DFT results

With r2SCAN+rVV10, we obtain for LiBi₂O₅(OH) [No. 1] a theoretical minimum direct band gap of 1.32 eV.

With HSE06 momentum matrix elements and transition energies, we obtain for Ca-doped GaN a radiative electron-capture coefficient Cn of 0.368 10⁻¹³ cm³/s.

Calculations on RbSr2Ta3O10 [P4/mmm] with a calculation of effective masses (r2SCAN on HSE06's structure, without spin-orbit coupling) (remark: or more) yield an electron effective mass in the heaviest direction of 50 m0 and a largest principal effective mass of holes of 50 m0.

With hybrid DFT (HSE06), we obtain for LuTaO₄ [No. 141] a theoretical minimum direct band gap of 5.89 eV.

With PBE+D3(BJ), we obtain for Hf₂ZrS₄TeSe [No. 8] an average bond length from Se to its 3 closest atoms of 2.678 Å and an average bond length from Te to its 3 closest atoms of 2.878 Å.

Calculations on B₂AlSb₃ [No. 119] with HSE06@PBE yield a theoretical energy band gap of 0.9 eV.

Calculations on the (010) surface of Fe₃CoPtNi [No. 38] (slab thickness = 7.4 Å) with DFT (PBEsol) yield a work function Φ of 4.8 eV.

With a learned potential, quasi-harmonic to first order, on a structure that the potential relaxed and DFT didn't, we obtain for Ba₂SrSi₃O₉ [No. 2] an average linear thermal expansion coefficient at 300 K (machine-learning potential) of 6.5 10⁻⁶/K, a mean linear thermal expansion coefficient from 300 to 1000 K predicted by a machine-learning potential of 7.5 10⁻⁶/K, a Grüneisen γ (300 K, ML potential) of 0.74 and a constant-volume temperature derivative of pressure at 300 K from a machine-learned force field of 1.43 MPa/K.

Calculations on cubic BP (under 5 GPa) with DFT (PBE) yield a volume per atom of 12 A^3/atom. Experimentally, BP (F-43m) at ambient pressure has a volume of 11.68 Å³/atom (diffraction).

With hybrid DFT (HSE06), we obtain for InScZnO₄ [No. 160] (under uniaxial strain of +3% in the [11̄00] direction, other dimensions fixed) a theoretical energy band gap of 3.3 eV.

Calculations on MgCu2-type Al₂La with optB88-vdW yield a density of states N(E) averaged over approximately EF ± 0.2 eV of 0.621 states/eV per atom.

With r2SCAN+rVV10, we obtain for B1 LaSb a net magnetic moment μ of 0.0 μB per atom.

Calculations on PbBrF [No. 166] with r2SCAN+rVV10 yield a net magnetic moment μ of 0.0 μB per atom.

Calculations on wakefieldite-(Nd) (NdVO₄) with r2SCAN+rVV10 (remark: 4f levels left out) yield a theoretical energy band gap of 3.4 eV. Experiment gives it an optical gap of 3.72 eV (at room temperature, by reflectance and optical absorption, on a single crystal).

With r2SCAN+rVV10, we obtain for Rb3TiCl4F2 [I4/mmm] a mass per unit volume of 2.94 g/cm^3, an energy relative to the most stable decomposition products of 19 meV/atom and a crystal binding energy relative to isolated atoms of 4.06 eV/atom.

Calculations on hexagonal close-packed Y (under biaxial strain of -0.75% in the (112̄0) plane) with DFT (PBE) yield a density of states N(E) averaged over approximately EF ± 0.2 eV of 1.938 states/eV per atom, a Fermi velocity averaged over the Fermi surface of 2.647 10⁵ m/s, an E(ε) − E(0) of 0.750 meV/atom and a mean in-plane normal stress in the tension-positive convention of -0.649 GPa.

With PBEsol, at 300 K with vibrations, we obtain for NaAuSn [No. 62] a vibrationally corrected PBEsol equilibrium volume at 300 K of 23.47 A^3/atom. Measurements on it find a volume of 22.83 Å³/atom (diffraction).

With DFT (PBE), we obtain for KNiCrF₆ [No. 129] a mass per unit volume of 3.49 g/cm^3, an energy relative to the most stable decomposition products of 38 meV/atom and a crystal binding energy relative to isolated atoms of 4.23 eV/atom.

With DFT (PBEsol), we obtain for Pt3Cu [P-6m2] a ρab (phonon-limited, 300 K) of 7.102 μΩ·cm, a ρc (phonon-limited, 300 K) of 12.17 μΩ·cm, a dimensionless electron–phonon coupling λel-ph of 0.364 and an electronic mean free path at T = 300 K of 7.855 nm.

Calculations on the (001) surface of YBi₂O₄I [No. 123] with band alignment in G0W0 (on r2SCAN's bands) yield a surface G0W0 ionization potential of 7.83 eV and a G0W0 electron affinity of the most stable surface of 5.09 eV.

Calculations on Mo₃B [No. 63] with DFT (r2SCAN) yield a mass per unit volume of 9.43 g/cm^3, an energy relative to the most stable decomposition products of 79 meV/atom, a crystal binding energy relative to isolated atoms of 5.95 eV/atom and a density of states at the Fermi energy of 0.62 per eV per atom.

With DFT (LDA), we obtain for β-PdCu (under uniaxial strain of +2% in the [110] direction) a volume per atom of 13 A^3/atom. When unstrained PdCu (Pm-3m) is measured, the volume is 13.34 Å³/atom (diffraction).

Calculations on RhAgCu₂ [No. 156] with DFT (PBEsol) yield a formation enthalpy of 0.1 eV/atom.

With DFT (PBE), we obtain for TaV₂Co₃Sb₃ [No. 44] a mass per unit volume of 8.94 g/cm^3, an energy relative to the most stable decomposition products of 25 meV/atom, a crystal binding energy relative to isolated atoms of 4.86 eV/atom and a density of states at the Fermi energy of 1.13 per eV per atom.